Calculated properties

When the rubidium cesium hydride Rb₄CsH₅ (R3̄m) is calculated with DD-r2SCANH, the calculated band gap Eg is 5.07 eV.
We ran HSE06 on the Sr-Mg-Sn compound Sr₂Mg₁₂Sn₇ (P3̄) and found that its calculated band gap Eg is 0.00 eV.
When the thallium silver calcium bromide TlAgCa₂Br₆ (R3) is calculated with r2SCAN+rVV10, the calculated band gap Eg is 3.73 eV.
Measurements on Cs2NaFeCl6 (Fm-3m) find a band gap of 2.07 eV. We ran LDA on cesium sodium iron chloride double perovskite and found that its calculated band gap Eg is 0.53 eV.
We ran DD-RSH-CAM on CuPt-ordered AlAs₂Ga (P = 1 GPa) and found that its calculated band gap Eg is 1.86 eV.
When AgAu6In2 (C2/m) is calculated with LDA, the calculated band gap Eg is 0.00 eV.
When the francium calcium hydride Fr₂CaH₄ (I4/mmm) is calculated with DD-r2SCANH, the calculated band gap Eg is 5.06 eV.
When the lanthanum ruthenium lead silicide LaRuPbSi (P2₁/m) (+2% axial strain in the [010] direction) is calculated with HSE06, the calculated band gap Eg is 0.00 eV.
When the potassium copper magnesium fluoride K₃Cu₂MgF₉ (P4/nbm) is calculated with HSE06, the calculated band gap Eg is 4.37 eV.
When the barium ruthenium oxide Ba₇Ru₂O₁₂ (P2₁) is calculated with r²SCAN, the calculated band gap Eg is 1.47 eV.
Experimentally, Cd0.75Hg0.25Te (alloy, F-43m) has an optical gap of 1.03 eV (film, electrodeposited, annealed at 300 C, optical absorption). When the mercury cadmium telluride HgCd₃Te₄ (P4̄3m) is calculated with GW (G₀W₀@r2SCAN), the calculated band gap Eg is 1.23 eV.
When the Ta-Mo compound Ta₅Mo (C2/m) is calculated with HISS, the calculated band gap Eg is 0.00 eV.
As measured, AgAlO2 (Pna21) has a band gap of 2.95 eV (orthorhombic β). When orthorhombic silver aluminate is calculated with DD-r2SCANH, the calculated band gap Eg is 3.50 eV.
When the cadmium aluminum bismuth oxide Cd₂AlBiO₆ (R3) is calculated with HSE06, the calculated band gap Eg is 1.88 eV.
We ran OFR2 on the strontium zinc platinum oxide SrZnPtO₄ (P2/m) and found that its calculated band gap Eg is 1.47 eV.
When Gd2O2(SO4) (C2/c) is calculated with HSE06, the calculated band gap Eg is 6.94 eV.